Calculated properties

LiF by PET-OMAD-S (machine-learned potential) → bulk modulus 86 GPa; vs measured: bulk modulus = 67.1 GPa (rocksalt, 293 K)
Li2MgTiO4 [I-4m2] by r²SCAN → r2SCAN high-frequency relative permittivity 4.44
PtS [P42/mmc, tetragonal], -0.5% axial strain in the [001] direction by optB88-vdW → volume per atom 19.1 Å³ per atom; vs measured: unstrained PtS (P42/mmc): volume = 18.36 Å³/atom (diffraction)
Sr3Lu8ZnO16 [Pm, monoclinic] by HSE06 → computed energy gap 5.05 eV
CoB2O3F2 [Cmc21, orthorhombic] by r²SCAN+U+rVV10 → total magnetic moment per atom 0.00 μB/atom
PtCuBe2 [I4/mmm, tetragonal] by r²SCAN → α²F-weighted log-average phonon energy from r2SCAN 14.8 meV, r2SCAN London penetration depth λ_L in the clean limit 33 nm, r2SCAN superconducting coherence length in the clean limit 458 nm, r2SCAN superconducting gap anisotropy on the Fermi surface 46 %, electron–phonon coupling constant times mean square phonon energy in r2SCAN 412 meV²
ordered Zr0.5Hf0.5C [P4/mmm, tetragonal] by r²SCAN → resistivity–mean free path product in the basal plane 33.20 10⁻¹⁶ Ω m², ρλ figure of merit for c-axis transport 29.89 10⁻¹⁶ Ω m², Poisson's ratio from the Hill-averaged bulk and shear moduli 0.195, isotropic aggregate V_P 7.101 km/s, v_t (polycrystal) 4.373 km/s, Debye temperature Θ_D from the average sound velocity 614.4 K
scheelite-type ThGeO4 by r²SCAN+rVV10 → D_calc 8.05 g/cc, ΔE vs. competing phases 1 meV per atom, E_coh 6.71 eV/atom; vs measured: density = 8.05 g/cm³ (scheelite (α), X-ray density)
KAg3Br4 [Pm-3m, cubic] by PBEsol → average ε_∞ 5.413, directionally averaged long-wavelength refractive index 2.327, optical anisotropy Δn (n_e − n_o) 0.000
CrRhP [P-62m, hexagonal] by PBE → largest atomic magnetic moment 2.58 μB, saturation magnetic polarisation J_s 0.00 T, magnitude of the spin polarization at the Fermi level 0.0 %, energetic preference for ferromagnetism over the lowest-lying alternative ordering -159 meV per magnetic atom
Cu5Fe3Cr2S10 [P1, triclinic] by r²SCAN → computed energy gap 0.54 eV
LiLaO2 [Pca21] by r²SCAN → volume per atom 13.0 Å³ per atom
AlN by PBEsol → lowest zone-centre optic mode frequency (negative when imaginary) 235.5 1/cm, direction-averaged lattice contribution to the thermal conductivity at 300 K 313.3 W/m·K, κ_L perpendicular to c at 300 K 325.8 W/m·K, c-axis lattice thermal conductivity at 300 K 288.3 W/m·K, isotopically pure lattice thermal conductivity κ_pure at 300 K, averaged over x, y and z 313.7 W/m·K; vs measured: thermal conductivity = 285 W/(m K) (295 K), thermal conductivity = 2.85 W/(cm K), or 285 W/(m K) (2H), thermal conductivity = 170 W/(m K) (manufacturer's data)
K3BSe3 [R3m, rhombohedral] by HSE06 → total magnetic moment per atom 0.00 μB/atom
CsIO3 [R3m, rhombohedral], neutral oxygen vacancy, 35-atom host supercell by r²SCAN → computed largest energy gap near the Fermi level 2.180 eV, computed energy separation between the highest filled and lowest empty states 2.180 eV; vs measured: undoped CsIO3 (R3m): band gap = 4.2 eV (powder)
VAlNAs [P3m1] by r²SCAN → formation energy -0.52 eV/atom